First-principles data

| Compound | Symmetry | experiment | Theory | Result |
|---|---|---|---|---|
| orthorhombic Rh5BaSb3 | No. 63 | - | DFT (r2SCAN) | E_hull 0.0 meV/atom; cohesive energy Ec 4.70 eV atom⁻¹; electronic density of states at the Fermi level N(EF) 0.49 per eV per atom; γ_bare 10.44 mJ/(mol K²); ρ 9.16 g/cm3; energy of formation including the spin-orbit interaction -0.593 eV atom⁻¹ |
| rhombohedral Zr3Hf2P2Te4 | No. 166 | - | r2SCAN+rVV10 | E_hull 19 meV/atom; cohesive energy Ec 5.63 eV atom⁻¹; electronic density of states at the Fermi level N(EF) 0.25 per eV per atom; γ_bare 6.6 mJ/(mol K²); ρ 7.79 g/cm3; energy of formation including the spin-orbit interaction -1.223 eV atom⁻¹ |
| orthorhombic Bi2CaO5 | No. 63 | - | DFT (r2SCAN) | E_hull 84 meV/atom; cohesive energy Ec 4.20 eV atom⁻¹; electronic density of states at the Fermi level N(EF) 0.26 per eV per atom; γ_bare 4.96 mJ/(mol K²); ρ 6.56 g/cm3; energy of formation including the spin-orbit interaction -1.479 eV atom⁻¹ |
| orthorhombic SnFeMn2 | No. 44 | - | DFT (r2SCAN) | E_hull 58 meV/atom; cohesive energy Ec 3.58 eV atom⁻¹; electronic density of states at the Fermi level N(EF) 0.49 per eV per atom; γ_bare 4.60 mJ/(mol K²); ρ 7.70 g/cm3; energy of formation including the spin-orbit interaction 0.014 eV atom⁻¹ |
| tetragonal Zn2PdLa3 | No. 123 | - | DFT (r2SCAN) | E_hull 24 meV/atom; cohesive energy Ec 3.62 eV atom⁻¹; electronic density of states at the Fermi level N(EF) 0.77 per eV per atom; γ_bare 10.86 mJ/(mol K²); ρ 7.00 g/cm3 |
| orthorhombic Au5Pd5La2 | No. 47 | - | DFT (r2SCAN) | E_hull 25 meV/atom; cohesive energy Ec 4.45 eV atom⁻¹; electronic density of states at the Fermi level N(EF) 0.30 per eV per atom; γ_bare 8.4 mJ/(mol K²); ρ 12.65 g/cm3; energy of formation including the spin-orbit interaction -0.670 eV atom⁻¹ |
| trigonal Bi3Ni4PTe4 | No. 156 | - | PBEsol+DMFT | Sommerfeld parameter γ 13.69 mJ/(mol K²) |
| K2TiRuC6 | Fm-3m | - | PBEsol+DMFT | Sommerfeld parameter γ 11.93 mJ/(mol K²) |
| HfZrCo2 | Cmcm | - | DFT (r2SCAN) | E_hull 2 meV/atom; cohesive energy Ec 5.74 eV atom⁻¹; electronic density of states at the Fermi level N(EF) 0.45 per eV per atom; γ_bare 4.24 mJ/(mol K²); ρ 9.92 g/cm3; energy of formation including the spin-orbit interaction -0.368 eV atom⁻¹ |
| cotunnite HfO2 | - | HfO2 (P21/c): heat capacity 60.3 J/(mol K) (298.15 K, evaluated compilation) | r2SCAN, harmonic, at constant volume | r2SCAN harmonic phonon heat capacity at 298 K 55.5 J/(mol K) |
| monoclinic In3AgCa6 | No. 11 | - | DFT (r2SCAN) | E_hull 35 meV/atom; cohesive energy Ec 2.68 eV atom⁻¹; electronic density of states at the Fermi level N(EF) 0.35 per eV per atom; γ_bare 8.2 mJ/(mol K²); ρ 3.90 g/cm3 |
| ScZr2Al2 | P4/mbm | - | DFT (r2SCAN) | E_hull 61 meV/atom; cohesive energy Ec 4.93 eV atom⁻¹; electronic density of states at the Fermi level N(EF) 1.09 per eV per atom; γ_bare 12.80 mJ/(mol K²); ρ 4.49 g/cm3 |
| rhombohedral Fe2MgCu3O8 | No. 166 | - | r2SCAN+U | phonon contribution to the entropy (T = 50 K) 8 J/(mol K); phonon contribution to the entropy (T = 100 K) 46 J/(mol K); phonon contribution to the entropy (T = 200 K) 153 J/(mol K); phonon contribution to the entropy (T = 298 K) 251 J/(mol K); phonon contribution to the entropy (T = 600 K) 463 J/(mol K); phonon contribution to the entropy (T = 1000 K) 634 J/(mol K) |
| VCrRh6 | P-6m2 | - | DFT (r2SCAN) | E_hull 12 meV/atom; cohesive energy Ec 5.38 eV atom⁻¹; electronic density of states at the Fermi level N(EF) 0.78 per eV per atom; γ_bare 14.72 mJ/(mol K²); ρ 11.12 g/cm3 |
| Ta8Pt | Fmmm | - | DFT (r2SCAN) | E_hull 60 meV/atom; cohesive energy Ec 7.87 eV atom⁻¹; electronic density of states at the Fermi level N(EF) 0.82 per eV per atom; γ_bare 17.46 mJ/(mol K²); ρ 17.24 g/cm3; energy of formation including the spin-orbit interaction -0.177 eV atom⁻¹ |
| monoclinic PaY2Na3Se6 | No. 12 | - | r2SCAN+rVV10 | E_hull 32 meV/atom; cohesive energy Ec 4.74 eV atom⁻¹; electronic density of states at the Fermi level N(EF) 0.41 per eV per atom; γ_bare 11.6 mJ/(mol K²); ρ 5.19 g/cm3; energy of formation including the spin-orbit interaction -1.803 eV atom⁻¹ |